DFT results

r²SCAN gives La5Al3 (I4/mcm) a bulk modulus K of 39 GPa.
r2SCAN+U predicts that CoSnO3 (R3c) (600 K) has a lattice thermal conductivity κ_L in the a direction of 6.3 W/mK, a phonon thermal conductivity along b of 6.3 W/mK and a lattice thermal conductivity along the c axis of 6.8 W/mK.
GGA-PBEsol gives ordered CuIn0.5Al0.5O2 (P2/m) (pressurized to 4.5 GPa) an average volume per atom of 11 A^3/atom.
HSE gives ordered Ga0.5Al0.5BN2 (Amm2) (under biaxial strain of -1.6% in the (001) plane) a theoretical direct band gap of 4.623 eV.
PET-OMat-S (machine-learned potential) predicts that CoPt3 (I4/mmm) has a frequency of the lowest Γ-point optical mode (negative values denote imaginary frequencies) of 95.92 cm-1.
r2SCAN with HSE06 band edges gives silicon on the phosphorus site in cubic Mg3P2 (on the 8a site, fractional coordinates 0, 0, 0) an unpaired electron count at charge +3 of 0.00, an unpaired electron count at charge +1 of 2, an unpaired electron count at charge 0 of 1 and an unpaired electron count at charge -1 of 0.00.
r²SCAN predicts that AgNaCdSiS4 (I-4) (fixed AgCuCdSiS4 cell) (remark: without LO-TO splitting) has an ω_max(Γ) of 547 cm-1.
r2SCAN+rVV10 gives Cs2CeIn2As4 (C2/m) an electric field gradient V_zz at Cs of -5.49 ×10²¹ V/m², an EFG asymmetry parameter η at the Cs site of 0.35, a Cs NQCC (absolute value) of 0.455 MHz, a highest pure quadrupole resonance frequency of cesium of 0.096 MHz, an electric field gradient V_zz at In of -5.06 ×10²¹ V/m² and an EFG asymmetry parameter η at the In site of 0.77.
r²SCAN predicts that Rb2PbBe2F8 (R-3m) has a F 2p electron count per atom (filled states) of 5.7 and a barycentre of the filled part of the F 2p band referenced to the valence band edge E_v of -1.96 eV.
When unstrained MgBi2O6 (trirutile, P42/mnm) is measured, the band gap is 1.61 eV. PBE0-1/3 gives trirutile MgBi2O6 (uniaxially strained by +2% along [001]) a theoretical direct band gap of 2.249 eV.
HSE03+SOC gives HfTa2Nb3C6 (P4mm) a theoretical bandgap energy of 0.0 eV.
HSE06+SOC predicts that electrons in γ-GeSe (P63mc) has a S (300 K, doping 1e+18 cm⁻³) of -405 μV K⁻¹, a S (300 K, doping 1e+19 cm⁻³) of -319 μV K⁻¹, a S (300 K, doping 1e+20 cm⁻³) of -137 μV K⁻¹ and a S (300 K, doping 1e+21 cm⁻³) of -45 μV K⁻¹.
vdW-DF2 predicts that lanthanum on the strontium site (next to 5 Ga and 2 Ge) in Sr4Ga3Ge (Pmm2) (substituted fraction x = 1/16) has a DOS within ~0.4 eV of E_F of 0.767 states/eV per atom.
r2SCAN with HSE06 band edges gives a bismuth vacancy in TbBi2O4Br (P4/mmm) (remark: further charges may be stable) an unpaired electron count at charge +2 of 1, an unpaired electron count at charge +1 of 2 and an unpaired electron count at charge -3 of 0.00.
HSE predicts that C12H8CuN2O4 (C2/c) has a largest absolute integrated magnetization in any Cu atomic sphere of 0.71 μB.
r²SCAN gives Ca8N4Se (F-43m) a high-frequency dielectric constant ε_∞ of 7.85, an ionic dielectric constant of 7.65, a refractive index n of 2.80, a linear birefringence of 0.000, a normal-incidence reflectivity from ε_∞ of 0.225 and an electronic polarizability of 49.7 Å³ per formula unit.
r2SCAN+rVV10 predicts that Ag2WS4 (I-42m) has an effective mass of holes in the a–b plane of 0.78 m0 and a hole effective mass along the c axis of 39 m0.
HSE06+SOC gives the Si0.0625Ge0.9375/Al0.5Ga0.5As0.5P0.4375Sb0.0625 heterojunction on a (110) Ge substrate a barrier height for holes going from the first layer to the second layer of 0.887 eV, a theoretical band gap E_g of the first layer of 0.740 eV and a theoretical band gap E_g of the second layer of 1.84 eV.
HSE gives a SrTa4O11(10-10) slab (P6322) (terminated by 2 O over 2 O and 2 Ta, from the bulk band edges) a surface electron affinity χ of 2.7 eV.
r²SCAN predicts that Ti5Si (R32) has an enthalpy of formation of -0.3 eV atom⁻¹.
r2SCAN+U gives MgVSiO5 (Cc) a hull distance of 56 meV per atom and a crystallographic density D_x of 3.68 g/cc.
r2SCAN+rVV10 gives TlCdCl2F (P21/m) an in-plane electron effective mass of 0.48 m0, a m*_DOS (electrons) of 1.4 m0, an effective density of states for electrons at room temperature of 4.4e+19 cm^-3, an energy separation between the two lowest conduction bands of 0.46 eV, an effective mass of holes of 2.5 m0 and a m_h* (∥ layers) of 2.7 m0.
a calculation of Ce³⁺'s light (r2SCAN+U ΔSCF and a learned potential's force constants) predicts that BaMg2O3 (Immm) has a width of each of the two Ce³⁺ emission bands at room temperature of 183 meV.
r²SCAN gives antimony-121 Mössbauer spectra of Mg2GaSbN4 (Pmn21) a δ_IS (Sb, rel. to InSb) of 4.65 mm/s, an e²qQ for Sb of -1.21 mm/s, an electric field gradient V_zz at Sb of 2.76 ×10²¹ V/m² and an EFG asymmetry parameter η at the Sb site of 0.82.
GGA-PBEsol gives CaV2O6 (C2/m) (under biaxial strain of -3% in the (001) plane) a theoretical direct band gap of 2.969 eV.
BEEF-vdW predicts that a neutral Zr-on-Co antisite in B2 ZrCo (Pm-3m) (32-atom cell, Zr-rich) (remark: not the ground state; doubtful: it includes the strain energy of another functional's geometry) has a formation energy E_f of 1.4 eV.
In experiments on unstrained InN (P63mc), the volume is 15.39 Å³/atom (diffraction). PET-MAD-S 1.6 (machine-learned potential) gives cubic InN (uniaxially strained by +2% along [110]) an average volume per atom of 16 A^3/atom.
Experimentally, YIr (Pm-3m) has a volume of 19.65 Å³/atom (diffraction). r²SCAN gives YIr (Pnma) an average volume per atom of 22 A^3/atom.
HSE gives fluorine on the selenium site in BaAg2GeSe4 (I222) a (1+/1-) defect level above the top of the valence band of 0.44 eV and a (1+/1-) defect level below the bottom of the conduction band of 0.48 eV.
r²SCAN predicts that Sc5ZrRu6 (Immm) has an absorptive part of the interband relative permittivity at 0.5 eV of 38, an absorptive part of the interband relative permittivity at 0.75 eV of 16, an absorptive part of the interband relative permittivity at 1 eV of 5.8, an absorptive part of the interband relative permittivity at 1.25 eV of 3.5, an absorptive part of the interband relative permittivity at 1.5 eV of 6.7 and an absorptive part of the interband relative permittivity at 2 eV of 11.
r²SCAN predicts that Y3MgAgAu2Ga2 (Amm2) has a resistivity × MFP, worst axis of 40.2 ×10⁻¹⁶ Ω m².
r2SCAN with HSE06 band edges gives interstitial Li in BaSO4 (Pnma) (in the growth that favours it most) (remark: further charges may be stable) a charge-state +1 formation energy (E_F at the VB maximum) of -3.26 eV.